Simulation summary

With PET-OMAD-S (machine-learned potential), we obtain for cubic GaP a volume of 20.1 Å³/atom. Measurements on it find a volume of 20.24 Å³/atom (diffraction).